Computed values

| Crystal | Space group | measured | Method | Remark | Result |
|---|---|---|---|---|---|
| amorphous Si79B21 oxynitride with 51% N | - | - | r2SCAN+rVV10 | a learned potential made the glass | density 2.606 g/cm^3; Young's modulus (Y) 143.187 GPa; avg. CN of cations 3.766; bond length averaged over all bonds 1.648 angstrom; energy of formation -1.825 eV per atom |
| amorphous Al38Si36B26 oxide | - | - | r2SCAN+rVV10 | a learned potential made the glass | density 2.356 g/cm^3; Young's modulus (Y) 70.771 GPa; avg. CN of cations 3.876; bond length averaged over all bonds 1.637 angstrom; energy of formation -2.905 eV per atom |
| ordered Ga2Se1.5Te1.5 | Cm, monoclinic | - | HSE06+D3 | - | density 5.335 g/cm^3; ⟨dNN⟩ 2.512 angstrom; lattice parameter along the a axis 21.35 angstrom; b lattice parameter 3.888 angstrom; unit-cell parameter c 6.747 angstrom; β (conventional cell) 93.10 degrees |
| As14Te86 glass (at.%) | - | - | r2SCAN+rVV10 | a learned potential made the glass | density 5.62 g/cm^3 |
| Cu2InNiS4 | I-42m, tetragonal | - | r²SCAN | - | density 4.68 g/cm^3 |
| BaMnO6Te | P312, trigonal | - | r2SCAN+U | - | density 5.23 g/cm^3; E_hull (compound itself excluded from the hull) -70 meV/atom |
| LiMn2Sn | I4/mmm, tetragonal | - | r²SCAN | - | density 5.76 g/cm^3; cohesion energy 2.93 eV per atom; density of states at the Fermi level 0.71 per eV per atom |
| O8Sn3Zr | P2/m, monoclinic | - | r²SCAN | - | density 6.47 g/cm^3; E_hull (compound itself excluded from the hull) 20 meV/atom; cohesion energy 5.50 eV per atom |
| C15b LaMgNi4 | - | - | r²SCAN | - | density 7.45 g/cm^3; E_hull (compound itself excluded from the hull) -11 meV/atom; cohesion energy 4.28 eV per atom; density of states at the Fermi level 0.63 per eV per atom |
| (Ta2O5)0.6(TiO2)0.224(HfO2)0.176 glass | - | - | r2SCAN+rVV10 | a learned potential made the glass | density 7.48 g/cm^3 |
| NSiV3 | Cmcm, orthorhombic | - | r²SCAN | - | density 5.76 g/cm^3; E_hull (compound itself excluded from the hull) 31 meV/atom; cohesion energy 5.60 eV per atom; density of states at the Fermi level 0.54 per eV per atom |
| Co4MgZr | F-43m, cubic | - | r²SCAN | - | density 7.204 g/cm^3; ⟨dNN⟩ 2.562 angstrom; lattice parameter along the a axis 6.867 angstrom; mean distance d_avg of the 6 nearest atoms from the Co site 2.428 angstrom |
| CuPI5 | P21 | - | HSE06+D3 | - | density 5.18 g/cm^3 |
| β-B2O3 | Cmc21 | density = 3.11 g/cm³ (B2O3-II), a = 7.803 Å (XRD, on the paper's own axes) | GGA-PBEsol | - | density 3.078 g/cm^3; ⟨dNN⟩ 1.429 angstrom; lattice parameter along the a axis 7.840 angstrom; b lattice parameter 4.630 angstrom; unit-cell parameter c 4.139 angstrom; shortest B–X distance (X any atom) 1.382 angstrom |
| HfO6W2 | P21/c, monoclinic | - | r²SCAN | - | density 10.39 g/cm^3; E_hull (compound itself excluded from the hull) 40 meV/atom; cohesion energy 7.00 eV per atom; density of states at the Fermi level 0.08 per eV per atom |
| O6Ru2Si | R-3, rhombohedral | - | r²SCAN | - | density 5.25 g/cm^3; E_hull (compound itself excluded from the hull) 304 meV/atom; cohesion energy 5.31 eV per atom |
| AlGa2LiMgTe4 | P21/c, monoclinic | - | r2SCAN+rVV10 | - | density 4.37 g/cm^3; E_hull (compound itself excluded from the hull) 74 meV/atom; cohesion energy 3.20 eV per atom; density of states at the Fermi level 0.14 per eV per atom |
| Si0.39Y0.38La0.23O1.275N0.28 glass | - | - | a learned potential | - | density 4.661 g/cm^3; atom density 70.995 atoms/nm³; cation coordination number (average) 5.718 |
| ordered Mg0.4Zn0.6Se0.2S0.8 | Cm, monoclinic | - | r²SCAN | - | density 3.50 g/cm^3; E_hull (compound itself excluded from the hull) 22 meV/atom; cohesion energy 3.43 eV per atom |
| FHNaO4PSn | Pnma, orthorhombic | - | r2SCAN+rVV10 | elastically unstable | density 3.74 g/cm^3 |
| orthorhombic La2O5Ti | - | density = 5500 kg/m³ | r²SCAN | - | density 5.44 g/cm^3; E_hull (compound itself excluded from the hull) -24 meV/atom; cohesion energy 7.02 eV per atom |
| CoHfS3 | P21/m | - | r2SCAN+rVV10 | - | density 5.35 g/cm^3; E_hull (compound itself excluded from the hull) 33 meV/atom; cohesion energy 5.43 eV per atom |
| Nb4S9TeZr | P3m1, trigonal | - | r2SCAN+D3(BJ) | - | density 4.703 g/cm^3; ⟨dNN⟩ 2.513 angstrom; lattice parameter along the a axis 3.464 angstrom; unit-cell parameter c 29.87 angstrom; mean distance between the Nb site and its first-shell neighbors 2.486 angstrom |
| CuRu3V2 | P4/mmm, tetragonal | - | r²SCAN | - | density 9.895 g/cm^3; ⟨dNN⟩ 2.535 angstrom; lattice parameter along the a axis 3.010 angstrom; unit-cell parameter c 8.680 angstrom; mean distance d_avg of the 14 nearest atoms from the Cu site 2.737 angstrom |